First-principles data

r²SCAN+U+rVV10 predicts that trigonal NaMnPO<sub>4</sub>·3H<sub>2</sub>O [P3, No. 143] has a density of 2.83 g/cm³ and an energy above competing phases of 32 meV/atom. GGA-PBEsol gives tetragonal NiRu [P4/mmm, No. 123] a density of 11.14 g/cm³, a mean distance to the nearest neighbour of 2.559 Å, a lattice constant a of 2.559 Å, a lattice constant c of 3.636 Å and a mean distance from the Ru site to its 12 nearest neighbours of 2.563 Å. GGA-PBEsol gives tetragonal Si<sub>3</sub>HfCN<sub>3</sub> [P4mm, No. 99] a lowest optical phonon at the zone centre (negative if imaginary) of -123.7 cm⁻¹. VASP (PBEsol with hybrid band edges) predicts that SnS:Na ([Na] = 10^18.3 cm⁻³, growth temperature 650 °C, anion share 1) has a log10 of the holes per cm³ of 19.75, an acceptor level of 0.00140 eV, a log10 of the compensating charge per cm³ of 14.17 and a supersaturation of -0.600 eV. r²SCAN predicts that trigonal ScInAlN<sub>3</sub> [P3m1, No. 156] has a hole mass (harmonic mean over directions) of 0.709 m_e. r²SCAN gives double perovskite Ba<sub>2</sub>LuSbO<sub>6</sub> (temperature: 300, grain: 20) a lattice thermal conductivity in its best direction at 300 K by the Boltzmann equation in r2SCAN of 5.70 W/(m K), a mean lattice thermal conductivity with one isotope of each element at 300 K by the Boltzmann equation in r2SCAN of 5.71 W/(m K), a share of the heat-carrying phonons' scattering that is by four-phonon collisions at 300 K by the Boltzmann equation in r2SCAN of 18 % and a free path beyond which half of the heat is carried at 300 K by the Boltzmann equation in r2SCAN of 12.5 nm. r²SCAN predicts that hexagonal CaPd<sub>3</sub>Ga<sub>2</sub> [P6/mmm, No. 191] has a formation energy of -0.81 eV/atom. r²SCAN gives Hf2Cu2In [P4/mbm] a calculated band gap of 0.00 eV. r²SCAN predicts that Na3Tl5S8 [C2] has a formation energy of -0.59 eV/atom. GGA-PBEsol gives scheelite-type barium molybdate (pressure: 3 GPa) (remark: without LO-TO splitting) a highest zone-center phonon frequency of 896 cm-1. As measured, BaMoO4 (I41/a) at ambient pressure has a highest zone-centre phonon of 892 cm⁻¹ (spontaneous Raman). r²SCAN+U gives orthorhombic SrTi<sub>2</sub>O<sub>4</sub> [Cmcm, No. 63] a formation energy of -3.21 eV/atom. r²SCAN+rVV10 predicts that α-lanthanum disulfide [P2<sub>1</sub>/c, No. 14] has a calculated Kane energy of the transition across the least direct gap of 0.00 eV. MACE-MPA-0+D3(BJ) (machine-learned potential) predicts that ordered Hf<sub>0.5</sub>Zr<sub>0.5</sub>O<sub>2</sub> [I-4m2, No. 119] has a bulk modulus of 163 GPa. Our DFT code (r²SCAN) gives SnSe:Li ([Li] = 10^19.6 cm⁻³, growth temperature 450 °C, anion share 1) (remark: in holes, at the solubility limit) a log10 of the doping limit per cm³ of 20.06. EAM (force field) gives tetragonal Ti<sub>2</sub>CuAl [P4/mmm, No. 123] a lowest optical phonon at the zone centre (negative if imaginary) of 138.9 cm⁻¹. LDA predicts that chalcopyrite lithium aluminum telluride has a hole mass (harmonic mean over directions) of 0.401 m_e.